{"compound": "Ge₂SSe", "space_group": "Pmc2₁", "system": "two-dimensional (2D) nanosheet, 1L nanosheet", "measured": "bulk Ge2SSe (alloy, Pnma): smallest direct gap 1.38 eV (polarised absorption and photoreflectance)", "method": "HSE06 hybrid DFT", "theoretical min. direct gap [eV]": 2.050}
{"compound": "stishovite (silica)", "system": "pressure: 2 GPa", "measured": "SiO2 (P42/mnm) at ambient pressure: optical gap 8.75 eV (single crystal, 290 K, optical absorption threshold)", "method": "GW (G₀W₀@PBEsol)", "theoretical min. direct gap [eV]": 8.374}
{"compound": "Al₃PSb₂(100)", "space_group": "Imm2", "system": "film thickness 4.2 Å", "method": "HSE06@PBE", "theoretical min. direct gap [eV]": 2.392}
{"compound": "HfSiC₂", "space_group": "R3m", "system": "+1.2% isotropic strain within the (0001) plane", "method": "HSE06 hybrid DFT", "theoretical min. direct gap [eV]": 2.175}
{"compound": "cubic lithium bismuthide", "method": "GW (G₀W₀@PBE)", "theoretical min. direct gap [eV]": 1.766}
{"compound": "ilmenite cadmium metastannate", "system": "[0001] axis strained uniaxially by +3%", "measured": "unstrained CdSnO3 (ilmenite, R-3): band gap 3.07 eV", "method": "PBE0@PBE", "theoretical min. direct gap [eV]": 3.547}
{"compound": "Nb₂S₅(100)", "space_group": "C2", "system": "film thickness 11.7 Å", "method": "HSE06+D3(BJ)", "theoretical min. direct gap [eV]": 1.313}
{"compound": "alpha-gallium nitride", "system": "(0001) in-plane biaxial strain of -3%, no out-of-plane cell relaxation", "measured": "unstrained GaN (hexagonal, P63mc): band gap 3.4 eV", "method": "GW (G₀W₀@PBEsol)", "theoretical min. direct gap [eV]": 3.491}
{"compound": "antifluorite potassium selenide", "space_group": "Fm-3m", "method": "HSE06@PBE", "theoretical min. direct gap [eV]": 3.191}
{"compound": "cubic SrTiO3", "space_group": "Pm-3m", "system": "started as Pm-3m", "measured": "smallest direct gap 3.75 eV (cubic perovskite, Γ-Γ)", "method": "GW (G₀W₀@LDA)", "theoretical min. direct gap [eV]": 3.772}
{"compound": "HfSnSeS₃", "system": "two-dimensional (2D) nanosheet, uniaxial ΔL/L0 = -1.6% along the in-plane direction orthogonal to a shortest lattice vector", "method": "HSE06 hybrid DFT", "theoretical min. direct gap [eV]": 0.947}
{"compound": "Al2PAs", "space_group": "P3m1", "system": "+2.4% biaxial strain in the (11-20) plane", "method": "HSE06 hybrid DFT", "theoretical min. direct gap [eV]": 2.545}
{"compound": "wurtzite cadmium sulfide", "system": "+1.5% isotropic strain within the (0001) plane", "measured": "unstrained CdS (P63mc): band gap 2.5 eV (298 K)", "method": "PBE0@PBE", "theoretical min. direct gap [eV]": 2.784}
{"compound": "rock-salt SrS", "space_group": "Fm-3m", "system": "+4.5% biaxial strain in the (111) plane", "measured": "unstrained SrS (NaCl type, Fm-3m): smallest direct gap 4.83 eV (single crystal, 2 K, direct gap at X point)", "method": "GW (G₀W₀@PBE)", "theoretical min. direct gap [eV]": 4.425}
{"compound": "rocksalt lithium iodide", "system": "+0.75% isotropic strain within the (001) plane", "measured": "unstrained LiI (Fm-3m): band gap 5.9 eV", "method": "HSE06@PBE", "theoretical min. direct gap [eV]": 5.394}
{"compound": "Li₂HCl", "space_group": "R-3m", "system": "[1-100] axis strained uniaxially by +1%", "method": "PBE0@PBE", "theoretical min. direct gap [eV]": 5.734}
{"compound": "2H-aluminum nitride", "system": "under uniaxial strain of +1.5% in the [11-20] direction, other dimensions fixed", "measured": "unstrained AlN (adamantine, P63mc): band gap 6.2 eV (300 K)", "method": "TPSS", "theoretical min. direct gap [eV]": 3.979}
{"compound": "zincblende gallium arsenide", "system": "pressure: 4 GPa", "measured": "GaAs (F-43m) at ambient pressure: band gap 1.42 eV (300 K, bulk)", "method": "GW (G₀W₀@PBE)", "theoretical min. direct gap [eV]": 1.457}
{"compound": "GaAlN₂", "space_group": "P3m1", "system": "[0001] axis strained uniaxially by +2%", "method": "GW (G₀W₀@PBE)", "theoretical min. direct gap [eV]": 4.081}
{"compound": "GeSi₃", "space_group": "Fmm2", "method": "HSE06 hybrid DFT", "remark": "doubtful: the step to a band edge, which was taken from another method's bands, may not hold here", "theoretical min. direct gap [eV]": 0.920}
{"compound": "rocksalt barium sulfide", "space_group": "Fm-3m", "system": "+0.5% isotropic strain within the (001) plane", "measured": "unstrained BaS (NaCl type, Fm-3m): smallest direct gap 3.94 eV (single crystal, 2 K, direct gap at X point)", "method": "GW (G₀W₀@PBE)", "theoretical min. direct gap [eV]": 3.715}
{"compound": "Sn₂GeZnO₄", "space_group": "Pm", "system": "two-dimensional (2D) nanosheet, N = 2 layers", "method": "r²SCAN+rVV10", "theoretical min. direct gap [eV]": 1.650}
{"compound": "strontiofluorite (strontium fluoride)", "method": "r2SCAN meta-GGA", "theoretical min. direct gap [eV]": 7.753}
{"compound": "MgAg2GeTe4", "space_group": "I-4", "system": "-1.6% biaxial strain in the (001) plane", "method": "HSE06@PBE", "remark": "doubtful: the step to a band edge, which was taken from another method's bands, may not hold here", "theoretical min. direct gap [eV]": 0.998}